Calculated properties

When Na2Tl5Ag3Mg2Hg2S14 (space group C222, no. 21) is calculated with r²SCAN, the incompressibility is 49 GPa.

We ran r²SCAN on BaCu2Ge2 (space group I4/mmm, no. 139) (remark: metallic, and in good metals electrons carry most of the heat) and found that its K/G is 1.85, its vl is 4.14 km s⁻¹, its sound velocity vT (shear mode) is 2.32 km s⁻¹, its Debye sound velocity vD is 2.58 km s⁻¹, its Debye temperature is 283 K and its minimum phonon thermal conductivity is 0.66 W/m-K.

When conduction-band electrons in Y4Zr3O12 (space group P-1, no. 2) is calculated with HSE06 + spin-orbit coupling, the Seebeck coefficient α for a doping density of 1e+18/cm³ at 900 K is -727 uV/K, the Seebeck coefficient α for a doping density of 1e+19/cm³ at 900 K is -529 uV/K, the Seebeck coefficient α for a doping density of 1e+20/cm³ at 900 K is -332 uV/K and the Seebeck coefficient α for a doping density of 1e+21/cm³ at 900 K is -142 uV/K.

We ran GGA-PBEsol on Sr2Ca4SeTe5 (space group C2/m, no. 12) (remark: doubtful) and found that its electron effective mass m* is 0.34 m₀.

When Rb3Tm2Cu4Br13 (space group Pn-3, no. 201) is calculated with r2SCAN+rVV10, the elastic modulus c11 is 33.5 GPa, the elastic modulus c12 is 22.9 GPa and the elastic modulus c44 is 12.0 GPa.

We ran HSE06+D3 on C2H5N11O2 (space group P-1, no. 2) (at 3 GPa) and found that its average volume per atom is 9.2 Å³ per atom. Experiment gives C2H5N11O2 (P-1) at ambient pressure a volume of 10.44 Å³/atom (153 K, diffraction).

We ran r2SCAN+rVV10 on Fr2Se3 (space group Cmc21) and found that its average volume per atom is 38.8 Å³ per atom.

When the point defect O_As in SrCuAs (space group P63/mmc, no. 194) (in the growth limit that most favours this defect) is calculated with r2SCAN with HSE06 band edges, the defect formation energy of the +1 charge state for EF at the valence band edge is 3.36 eV, the defect formation energy of the 0 charge state for EF at the valence band edge is 3.40 eV and the defect formation energy of the -1 charge state for EF at the valence band edge is 3.76 eV.

We ran r²SCAN on half-Heusler HfPdSn (space group F-43m, no. 216) (remark: signs depend on the cell's orientation) and found that its electronic part of the linear electro-optic coefficient r41 is 1.69 pm/V.

We ran r²SCAN on La2Pt4AuAl3 (space group P-4m2, no. 115) and found that its width of the hyperbolic region is 0.00 eV and its mean imaginary part of the interband dielectric function from 800 to 2500 nm is 46.

When Hf3ZrAs4 (space group P3m1) is calculated with r²SCAN, the DOS(EF) (with SOC) is 0.29 per eV per atom.

We ran r²SCAN on Ta2NbWCo2 (space group Fmm2, no. 42) and found that its elastic modulus c11 is 423 GPa, its elastic modulus c12 is 152 GPa, its elastic modulus c13 is 168 GPa, its elastic modulus c22 is 356 GPa, its elastic modulus c23 is 229 GPa and its elastic modulus c33 is 370 GPa.

We ran HSE on CaPbMn2F8 (space group Cmmm, no. 65) and found that its computed band gap is 5.23 eV.

When Sc6FeBi2 (space group P-62m, no. 189) is calculated with r²SCAN, the lightness (L*) is 72, the redness (a*) is 2, the b* (CIELAB color) is 2 and the CIELAB chroma is 3.

We ran r2SCAN+U on TiV2O4(120) (space group Imma, no. 74) and found that its γ_surf is 1.40 J m⁻².

We ran r2SCAN+rVV10 with HSE06 band edges on the BaTiO3(11-20) (R3m)/IrF3(10-14) (R-3c) heterointerface and found that its barrier height for holes going from BaTiO3 to IrF3 is -1.39 eV and its barrier height for electrons going from IrF3 to BaTiO3 is -0.952 eV.

We ran HSE on RuGe2 (space group C2/m) (+1% uniaxial strain along [100]) (remark: doubtful) and found that its computed lowest direct band-gap energy E_dir is 0.578 eV.

When Hf2ZrAu4Sn4 (space group I-42m) is calculated with r2SCAN + spin-orbit coupling, the band gap Eg including spin-orbit coupling (r2SCAN) is 0.54 eV.

When As4GeS8 (space group F-43m, no. 216) (at 1.5 GPa) is calculated with GGA-PBEsol, the median optical excitation energy is 3.479 eV.

We ran r2SCAN+U on a (01-1) slab of pyroxmangite (MnSiO3) (terminated by O (out of MnSiO4), with Mn, O, MnSiO3 (out of MnSiO4), O, MnSi, MnO2, 2 O, MnSi2O2, O, MnO3 and MnSi2 beneath) and found that its outward relaxation of surface O atoms relative to the slab center is 0.08 angstrom.

When Li3Sb (space group Fm-3m) is calculated with PBEsol+D3(BJ), the computed band gap is 0.72 eV. Experiment gives it a band gap of 1.25 eV (β).

When AgAuSn (space group R-3m, no. 166) is calculated with r²SCAN, the real part of the dielectric function at 633 nm is -8.9 and the imaginary permittivity ε″ at 633 nm is 15.

When Ag5TeO4 (space group C2/m, no. 12) is calculated with r²SCAN, the visible light transmission (VLT) through a 10 nm film is 69 %, the width of the hyperbolic region is 0.95 eV and the mean imaginary part of the interband dielectric function from 800 to 2500 nm is 5.2.

We ran r2SCAN+rVV10 on glassy HfO2–Al2O3–TiO2 (75.8 mol% HfO2, 9.9 mol% Al2O3, 14.3 mol% TiO2) (remark: a learned potential made the glass) and found that its density d is 7.97 g/cm^3.

When MgTiCuIn (space group P4mm, no. 99) is calculated with r²SCAN, the mean Bader charge on magnesium atoms is 1.52 e, the mean Bader charge on titanium atoms is 1.10 e, the mean Bader charge on copper atoms is -1.61 e and the mean Bader charge on indium atoms is -1.01 e.

We ran r²SCAN on Mn5B3 (space group I4/mcm, no. 140) and found that its average volume per atom is 9.1 Å³ per atom.

When SrAg2GeF8 (space group P2/m) is calculated with r²SCAN, the elastic modulus c11 is 70.7 GPa, the elastic modulus c12 is 40.6 GPa, the elastic modulus c13 is 24.9 GPa, the elastic modulus c22 is 113 GPa, the elastic modulus c23 is 43.0 GPa and the elastic modulus c33 is 71.3 GPa.

We ran r2SCAN+rVV10 on Na3CeU3Se8 (space group R-3m, no. 166) and found that its computed width of the forbidden gap in the insulating spin sub-band is 2.58 eV.

When SiCl3 (space group R-3, no. 148) (at 4 GPa) is calculated with optPBE-vdW (remark: without LO-TO splitting), the highest Γ-point phonon frequency is 622 cm⁻¹.

We ran HSE on La on Hf's site next to W on Hf's site in monoclinic HfO2 (space group P21/c) and found that its (−1/−2) double acceptor level above the valence band is 5.03 eV and its (−1/−2) double acceptor level below the conduction band is 0.66 eV.

When Hf4GaC2Se (space group P-6m2, no. 187) is calculated with GGA-PBEsol (remark: without LO-TO splitting), the highest Γ-point phonon frequency is 602 cm⁻¹.

When conduction-band electrons in Tl2CO3 (space group C2/m, no. 12) is calculated with r2SCAN + spin-orbit coupling, the maximum power factor per unit relaxation time (PF/τ) at room temperature is 7.9 ×10¹⁰ W/(m K² s), the maximum power factor per unit relaxation time (PF/τ) at 600 K is 24 ×10¹⁰ W/(m K² s) and the maximum power factor per unit relaxation time (PF/τ) at 900 K is 40 ×10¹⁰ W/(m K² s).